First-principles data

orthorhombic TaWCo₆ (Pmm2, #25), (001) in-plane biaxial strain of +1%; GGA-PBEsol; net moment 0.32 μB/atom
non-crystalline tantalum-oxygen (28.6 at.% Ta and 71.4 at.% O), In substitutional on Ta (In_Ta), mean over sites, Fermi level at the valence band's top, against tetragonal In and bcc Ta; r²SCAN (remark: the same calculation in HSE06 failed its lab check; a learned potential made the glass); formation energy (charge 0) 7.26 eV; formation energy (charge -1) 8.70 eV; formation energy (charge -2) 9.41 eV; formation energy (charge -3) 13.31 eV; formation energy (charge -4) 16.54 eV
trigonal Mo₃SCl₇ (P3m1, #156); HSE; sizes of the largest moments within atomic spheres (Mo) 2.06 μB
monoclinic CuP₂O₆ (C2/c, #15); r2SCAN+U; electrons per atom (filled shells, Cu 3d) 9.1; band centre from the valence band top (filled shells, Cu 3d) -3.25 eV; electrons per atom (filled shells, P 3p) 1.1; band centre from the valence band top (filled shells, P 3p) -6.29 eV; electrons per atom (filled shells, O 2p) 5.0; band centre from the valence band top (filled shells, O 2p) -3.57 eV
triclinic LiAg₄F₇ (P1, #1); r2SCAN shifted to the HSE06 gap; calculated onset above band gap 0.01 eV; onset of direct absorption at 10 per μm 1.82 eV; direct absorption at 589 nm 34 per μm; efficiency of an ideal solar cell 0.5 μm thick by direct absorption 27.8 %
tetragonal TiGe (P4/mmm, #123); SCAN; density of states within about 0.2 eV of the Fermi level 0.507 states/eV per atom; mean Fermi velocity 4.709 10⁵ m/s
ScPd7Te2 (I4/mmm); r²SCAN; field gradient Vzz (Sc) 0.12 ×10²¹ V/m²; field gradient's asymmetry (Sc) 0.00; quadrupole coupling size (Sc) 0.664 MHz; highest NQR line (Sc) 0.142 MHz; field gradient Vzz (Te) 1.69 ×10²¹ V/m²; field gradient's asymmetry (Te) 0.00
SiSn (P-4m2); r²SCAN; lowest optical phonon at the zone centre (negative if imaginary) 43.34 cm⁻¹; mean lattice thermal conductivity at 300 K 17.77 W/(m K); lattice thermal conductivity across the c axis at 300 K 21.02 W/(m K); mean lattice thermal conductivity at 300 K with a single isotope of each element 19.22 W/(m K)
tetragonal Sr₂Pd₃AgSb₄ (P-4m2, #115); r²SCAN; states at Fermi level with spin-orbit coupling 0.37 per eV per atom
tetragonal ThRhSi₃ (I4mm, #107); PBEsol+SOC; resistivity rise at 300 K 0.38 % per K; resistivity at 77 K 3.8 μΩ cm; resistivity of 8nm wire along best of three axes at 300 K 37 μΩ cm; current weighted mean free path at 300 K 7.5 nm; Drude lifetime at 300 K 12 fs; electronic thermal conductivity by Wiedemann Franz at 300 K 26 W/(m K)
orthorhombic RaCe₂EuO₆ (Pmc2₁, #26); r²SCAN; site moments (Ce) 0.18 μB; site moments (Eu) 6.49 μB
hexagonal Zr₅RuSb₃ (P6₃/mcm, #193); r²SCAN; volume 21.4 Å³/atom
cubic perovskite PbMoO₃; GGA-PBEsol; density 9.287 g/cm³; mean distance to the nearest neighbour 2.152 Å; lattice constant a 3.975 Å; mean distance from the Pb site to its 12 nearest neighbours 2.810 Å; vs measured: a = 3.999 Å (neutron powder diffraction at room temperature)
hexagonal Bi₂Ta₃S₆ (P6₃/mcm, #193); r²SCAN; energy of formation -1.02 eV/atom
hexagonal TiTa₂GeC₂ (P6₃/mmc, #194); r²SCAN; energy of formation -0.70 eV/atom
Pt2TiSi (P63/mmc); r²SCAN; density 12.54 g/cm³; energy above competing phases 85 meV/atom; cohesive energy 6.09 eV/atom; states at Fermi level 0.70 per eV per atom
LiMgPdSn-type MnFeCoGa, (001) in-plane biaxial strain of +1.5%; GGA-PBEsol; volume 11.2 Å³/atom
rhombohedral BaIrNiAu (R3m, #160), in the unit cell of BaIrNiCu; r2SCAN+rVV10; density of states within about 0.2 eV of the Fermi level 0.570 states/eV per atom; mean Fermi velocity 3.375 10⁵ m/s
orthorhombic FrGdZnSe₃ (Cmcm, #63); r2SCAN+rVV10; distance to the next valence band of its spin 0.01 eV
cubic Ba₂AlNbO₆ (Fm-3m, #225); r2SCAN shifted to the HSE06 gap; refractive index at long wavelengths 2.11; electronic permittivity 4.45; refractive index at 589 nm 2.16; Abbe number 29; onset of direct absorption at 1 per μm 4.65 eV; calculated onset above band gap 0.16 eV
K2NaP (F-43m); GGA-PBEsol (remark: doubtful: two programs disagree under PBEsol); transverse speed of sound in a polycrystal 2.005 km/s; elastic Debye temperature 224.3 K
orthorhombic Al₂SeO₆ (Pnnm, #58), (100) surface plane, outermost layer 2 O, subsurface O; r²SCAN; filled surface states above valence top 0.47 eV; tensile surface stress averaged over directions -0.6 N/m
zinc-blende HgS; r2SCAN+rVV10; calculated band gap 0.00 eV; vs measured: HgS (F-43m): optical gap 0.54 eV (film, absorption edge from transmission and reflection)
Tl4YCl7 (C2/m); r2SCAN+rVV10; energy above hull 62 meV/atom; cohesive energy 3.60 eV/atom; density 5.28 g/cm³; formation energy with spin-orbit coupling -1.627 eV/atom